DFT results

tetragonal Sr2NiWO6 / PBE / maximum spin magnetic moment on a single atom: 1.632 μB; vs measured: ordered moment 1.9 μB (for Ni, give or take 0.2, at 1.5 K, by neutron diffraction, on a powder)